With DFT (PBEsol), we obtain for SrCuSi (P-6m2) a magnetic moment per atom of 0.00 μB/atom.

Calculations on CrB-type calcium monosilicide with DFT (PBE) yield an atomic volume of 23.8 Å³ per atom. Experiment gives it a volume of 24.22 Å³/atom (diffraction).

With bond-order (force field), we obtain for sphalerite-type cadmium selenide (biaxial ε_∥ = -1%, (001) plane) a total energy per atom referenced to zero strain of 1.267 meV atom⁻¹ and a direction-averaged in-plane stress σ_ip (positive for tension) of -0.713 GPa.

With HSE06 hybrid DFT, we obtain for Fr2NbOF5 (I4mm) a calculated E_gap of 6.22 eV.

Calculations on hexagonal close-packed potassium metal with PBE+D4 (remark: doubtful: the cell may not be fully relaxed) yield an electronic DOS in a window of about ±0.2 eV centered on the Fermi energy of 0.752 states/eV per atom, a Fermi velocity averaged over the Fermi surface of 7.889 10⁵ m/s, a Drude plasma energy ħω_p averaged over directions of 4.195 eV, an intraband plasma energy for polarisation parallel to the basal plane of 4.197 eV, a c-axis Drude plasma frequency of 4.192 eV and a product of resistivity and electron mean free path, averaged over directions of 22.05 10⁻¹⁶ Ω m². Experimentally, K (Im-3m) has a plasma energy of 3.94 eV (from optical plasma edge, core polarisation neglected) and a plasma energy of 3.9 eV.

With r2SCAN meta-GGA, we obtain for YAgSn2 (P4/mmm) an atomic volume of 23.5 Å³ per atom.

With r2SCAN meta-GGA, we obtain for LiBaTaSe4 (I-4) a r2SCAN-calculated ε_inf of 5.08.

With r2SCAN meta-GGA, we obtain for BaZnGe (P63/mmc) a magnetic moment per atom of 0.00 μB/atom.

With r2SCAN+SOC, we obtain for rock salt lead(II) sulfide (orthorhombic Pmmn starting cell) an atomic volume of 26.3 Å³ per atom. In the lab, it shows a volume of 25.86 Å³/atom (120 K, diffraction).

With r2SCAN meta-GGA, we obtain for LiCa2Mg (Fm-3m) an atomic volume of 31.9 Å³ per atom.

Calculations on ordered CdS0.25Se0.25Te0.5 (Pm) (pressurized to 0.5 GPa) with DFT (PBEsol) (remark: doubtful: the gap is so narrow that the bands may be crossed or inverted) yield a calculated minimum direct energy gap of 0.038 eV.

Calculations on AlRhO3 (R3m) with r2SCAN meta-GGA yield a high-frequency dielectric constant of 5.70, a frequency of the lowest-lying optic mode at the zone centre of 198 cm⁻¹, a maximum zone-center phonon frequency with LO-TO splitting of 779 cm⁻¹ and a mean infrared-active phonon frequency of 483 cm⁻¹.